First-principles data

- C<sub>12</sub>H<sub>16</sub>O<sub>2</sub> (P-1, triclinic): hybrid DFT (HSE06) calculated minimum direct band gap 4.93 eV, calculated E<sub>g</sub> (with SOC) 4.86 eV
- RbSSeU (R3m, rhombohedral): hybrid DFT (HSE06) calculated minimum direct band gap 0.65 eV
- Ag2InGaS4 (I-4): hybrid DFT (HSE06) calculated minimum direct band gap 1.85 eV, calculated E<sub>g</sub> (with SOC) 1.85 eV
- Cl<sub>5</sub>InK<sub>4</sub> (C2/m, monoclinic): hybrid DFT (HSE06) calculated minimum direct band gap 4.54 eV, calculated E<sub>g</sub> (with SOC) 4.44 eV
- BaDy2O4 (Pnma): PBE0 (remark: 4f levels left out) calculated minimum direct band gap 5.51 eV
- Cs<sub>4</sub>O<sub>4</sub>Pb (P2<sub>1</sub>/c, monoclinic): r²SCAN+rVV10 calculated minimum direct band gap 2.28 eV, calculated E<sub>g</sub> (with SOC) 2.29 eV
- indium monotelluride-I: hybrid DFT (HSE06) calculated minimum direct band gap 0.20 eV, calculated E<sub>g</sub> (with SOC) 0.15 eV, calculated spin-orbit-corrected direct band-gap energy 0.19 eV; vs experiment: band gap 0.4 eV (tetragonal TlSe-type, 77 K, scanning tunnelling spectroscopy)
- C<sub>20</sub>H<sub>10</sub>N<sub>4</sub>O<sub>2</sub> (P-1, triclinic): hybrid DFT (HSE06) calculated minimum direct band gap 1.83 eV, calculated E<sub>g</sub> (with SOC) 1.83 eV
- CaGe(PO4)2 (C2/c): GW (G₀W₀@r²SCAN) calculated minimum direct band gap 8.17 eV, QP weight at the VBM 0.81, quasiparticle weight at the conduction band minimum 0.85, calculated E<sub>g</sub> (with SOC) 7.94 eV, calculated spin-orbit-corrected direct band-gap energy 8.18 eV
- Br<sub>4</sub>H<sub>2</sub>NdU (P-6m2, hexagonal): hybrid DFT (HSE06) (remark: 4f levels left out) calculated minimum direct band gap 2.25 eV
- NaPuO(AsO4) (C2/c): r²SCAN+U calculated minimum direct band gap 1.40 eV, calculated E<sub>g</sub> (with SOC) 1.51 eV
- CaGa<sub>2</sub>O<sub>4</sub> (calcium gallate) (P2<sub>1</sub>/m, monoclinic): hybrid DFT (HSE06) calculated minimum direct band gap 5.18 eV, calculated E<sub>g</sub> (with SOC) 5.18 eV
- BaGeP<sub>2</sub> (C2/c, monoclinic): hybrid DFT (HSE06) calculated minimum direct band gap 1.46 eV, calculated E<sub>g</sub> (with SOC) 1.42 eV
- CaO<sub>6</sub>VY<sub>2</sub> (P1, triclinic): hybrid DFT (HSE06) calculated minimum direct band gap 3.07 eV
- CdBeO2 (Pna21): hybrid DFT (HSE06) calculated minimum direct band gap 3.11 eV, calculated E<sub>g</sub> (with SOC) 2.90 eV
- Sr<sub>2</sub>PbO<sub>4</sub> (strontium orthoplumbate) (Pbam, orthorhombic): hybrid DFT (HSE06) calculated minimum direct band gap 2.83 eV; vs experiment: band gap 1.75 eV (orthorhombic Pbam, powder, 300 K, UV-Vis diffuse reflectance)